Calculated properties

ThHf2Fe9 (space group P63/mmc) by DFT-r2SCAN -> mean atomic volume 14.8 Å³/atom
KCm2NbO6 (space group C2/m) by DFT-r2SCAN -> mean atomic volume 14.9 Å³/atom
NdFeGe2 (space group P-1) by DFT-r2SCAN -> mean atomic volume 19.4 Å³/atom
BaAg2SnS2Se2 (space group C2) by DFT-HSE06 -> mean atomic volume 27.3 Å³/atom
Sc4Co2Au (space group R-3m) by DFT-r2SCAN -> mean atomic volume 18.3 Å³/atom
Cs2PdSb2 (space group Cmcm) by r²SCAN+rVV10 -> mean atomic volume 38.5 Å³/atom
Cs2CaGeCl6 (space group Fm-3m) by DFT-PBEsol -> mean atomic volume 29.9 Å³/atom
Ba2ScTaO6 (space group P4/mmm) by MACE-MPA-0 (machine-learned potential) -> mean atomic volume 14.4 Å³/atom
BiSbPo (space group P3m1) by r²SCAN+rVV10 -> mean atomic volume 34.5 Å³/atom
monoclinic InTaO4, -0.5% uniaxial strain along [010] by DFT-r2SCAN -> mean atomic volume 12.1 Å³/atom; vs experiment: unstrained InTaO4 (P2/c): volume 11.98 Å³/atom (diffraction)
CoPd2Al3 (space group P4/mmm) by DFT-PBEsol -> mean atomic volume 13.2 Å³/atom
La4MnSi3O13 (space group P63) by r²SCAN+U -> mean atomic volume 13.4 Å³/atom